First-principles data

crystal, space group, case, observed, theory, remark, result
orthorhombic MnRhPtGa, "Pmmm, #47", -, -, DFT-r2SCAN, -, EFG Vzz (Mn) -2.12 ×10²¹ V/m²; Mn quadrupolar coupling magnitude 16.9 MHz; highest Mn NQR frequency 5.07 MHz; EFG Vzz (Rh) -4.08 ×10²¹ V/m²
tetragonal CsTlGeBr2Cl2, "I4mm, #107", -, -, r2SCAN+rVV10, -, minimum germanium–chlorine bond distance d_min 2.59 Å; minimum germanium–bromine bond distance d_min 2.62 Å; minimum thallium–bromine bond distance d_min 3.16 Å; minimum cesium–bromine bond distance d_min 3.50 Å
cubic YB12 (110)/cubic PbSe (110), -, -, -, r2SCAN+rVV10, -, shortest nearest-neighbor distance across the interface 2.05 Å
tetragonal ordered Rb0.5K0.5LiO(001), "P4/nmm, #129", -, -, band alignment in G0W0 (on r2SCAN's bands), -, surface G₀W₀ ionization energy (IE) of the lowest-energy facet 2.87 eV; depth of the G0W0 quasiparticle conduction band edge below the vacuum level -1.96 eV
Cu5V2O10, P21/c, -, -, r2SCAN shifted to the HSE06 gap, -, lowest photon energy with direct absorption coefficient α_dir ≥ 1 μm⁻¹ 3.14 eV; calculated E_onset − Eg 0.21 eV; lowest photon energy with direct absorption coefficient α_dir ≥ 10 μm⁻¹ 3.25 eV; direct optical absorption coefficient α at λ = 589 nm 0.00 per μm; ideal solar conversion efficiency of a 0.5 micron thick PV cell without phonon-assisted absorption 3.0 %
orthorhombic GeRuS, "Pmn21, #31", -, -, DFT-r2SCAN, -, highest phonon frequency ω_max 413 1/cm; ⟨ωph⟩ 243 1/cm; first-moment Debye temperature 467 K; maximum phonon gap width Δω_max 11 1/cm; zero-point energy (ZPE) 45.3 meV per atom; specific heat capacity at constant volume cV (T = 298 K) 0.321 J/g·K
tetragonal Ca2Rh3IrGe4, "P-4m2, #115", -, -, DFT-r2SCAN, -, K0 117 GPa
orthorhombic CaMnSnO4, "Imma, #74", -, -, r2SCAN+U and HSE06, -, ε(0) 10
tetragonal Nb4CoSi(102), "P4/mcc, #124", ISPIN = 1, -, DFT-r2SCAN, -, surface energy per unit area 2.7 J/m2
orthorhombic K2CsI2Br, "Immm, #71", -, -, PBEsol+D3(BJ), -, electron band mass 0.35 m_e
rhombohedral ZnGaAsS, "R3m, #160", "light: 638, lifetime: 1, gap: HSE06, bands: semilocal", -, "a photovoltaic cell's simulation (drift-diffusion, with HSE06's gap and AMSET on r2SCAN's bands)", -, laser power converter efficiency at a wavelength of 638 nm 52.6 %; open-circuit voltage (VOC) at a laser wavelength of 638 nm 1.30 V; short-circuit responsivity under a 638 nm laser 502 mA/W; fill factor under 638 nm laser illumination 81 %
RbDy(SeO4)2, P-3, -, -, DFT-r2SCAN, -, mean Bader charge on rubidium atoms 0.91 e; mean Bader charge on dysprosium atoms 2.33 e; mean Bader charge on selenium atoms 3.02 e; mean Bader charge on oxygen atoms -1.16 e
PbZn3S4, P-43m, -, -, MACE-MPA-0+D3(BJ) (machine-learned potential), -, lowest Γ-point phonon frequency excluding acoustic modes (imaginary reported as negative) 40.17 1/cm
monoclinic Sc4SnAsTe2, "P2/m, #10", -, -, DFT-r2SCAN, -, shear modulus μ 43.9 GPa; Young modulus 109 GPa; ν 0.24; ρ 5.36 g cm⁻³; bulk modulus of elasticity 70.2 GPa; universal anisotropy index A^U 0.59
BeSO4·4H2O, I-4c2, -, -, r2SCAN with spin–orbit coupling, -, energy separation of the spin-split valence bands 0.00 meV; energy separation of the spin-split conduction bands 0.00 meV
In3As2Sb, Immm, +2% biaxial strain in the (001) plane, -, DFT-HSE06, -, DOS within ~0.2 eV of EF 0.507 states/eV per atom; E_strain 5.445 meV per atom; mean in-plane stress σ∥ (positive = tensile) 1.553 GPa
orthorhombic elemental chlorine (Cl), "Cmce, #64", at a pressure of 4 GPa, "Cl (Cmce) at ambient pressure: highest zone-centre phonon 540 cm⁻¹ (15 K, Raman spectroscopy)", rVV10, without LO-TO splitting, highest phonon wavenumber at q = 0 (without LO–TO splitting) 432 1/cm
Cd3ZnS4, P-43m, -, -, DFT-r2SCAN, -, r2SCAN Eg w/o SOC 1.74 eV
tetragonal Li7CrN4, "P42/nmc, #137", -, -, r2SCAN with spin–orbit coupling, -, Cr orbital moment for magnetization along the c axis -0.003 μB; Cr orbital magnetic moment (spin quantization axis along a) -0.017 μB
tetragonal ordered BeTe0.5Se0.5, "P-4m2, #115", free holes, -, r2SCAN with spin–orbit coupling, -, Seebeck coefficient α for a doping density of 1e+18/cm³ at 600 K 514 μV/K; Seebeck coefficient α for a doping density of 1e+19/cm³ at 600 K 323 μV/K; Seebeck coefficient α for a doping density of 1e+20/cm³ at 600 K 170 μV/K; Seebeck coefficient α for a doping density of 1e+21/cm³ at 600 K 68 μV/K
Zr3O3N2, Cmcm, -, -, r2SCAN+rVV10, -, enthalpy of formation -2.9 eV atom⁻¹
tetragonal Ti5Ta2FeCo2, "P4/mbm, #127", -, -, DFT-r2SCAN, -, density of states at the Fermi energy 0.94 per eV per atom
tetragonal Ba2Pt3ZnSi4, "P-4m2, #115", -, -, DFT-r2SCAN, -, minimum platinum–silicon bond distance d_min 2.49 Å; minimum zinc–silicon bond distance d_min 2.56 Å; minimum barium–silicon bond distance d_min 3.35 Å
rhombohedral strontium monoxide (SrO), "R3m, #160", -, "SrO (Fm-3m): density 5.04 g/cm³, cohesive energy 239.8 kcal/mol", DFT-r2SCAN, -, ρ 5.01 g cm⁻³; energy relative to competing phases 27 meV per atom; cohesive energy per atom 5.27 eV atom⁻¹